Computed values

YC (space group R-3m); PET-OMAD-S (machine-learned potential); volume 15.6 Å³/atom
Ag5Al (space group #65), neutral V_Ag defect (site 3 of 3), 36-atom cell; r2SCAN; density of states within about 0.4 eV of the Fermi level 0.292 states/eV per atom
columbite-type ZnV2O6, H_i defect; r2SCAN with HSE06 band edges; zero phonon line (hole capture at charge 0) 2.63 eV; relaxation energy (hole capture at charge 0) 0.73 eV; mean phonon energy (hole capture at charge 0) 81 meV; lower bound on the Huang Rhys factor (hole capture at charge 0) 9.1; classical barrier to nonradiative capture (hole capture at charge 0) 1.23 eV; emission peak if radiative (hole capture at charge 0) 1.90 eV
Gd3Au5O12 (space group P-1); HSE06 (remark: the magnetic order is undecided); magnetic moment 0.00 μB/atom
In4Se3 (space group #58); rVV10; calculated band gap 0.00 eV [experimental value: band gap = 0.65 eV]
CaZn2MnF8 (space group #82); r2SCAN+U (remark: without LO-TO splitting); highest zone-center phonon 484 cm-1
alpha-quartz SiO2 (space group #154), V_Si defect; HSE06 (remark: v_Si(-4) may not be converged); net spin moment (charge -4) 0 μB
Mg4CdSe5 (space group #156); r2SCAN+rVV10; formation energy -1.31 eV/atom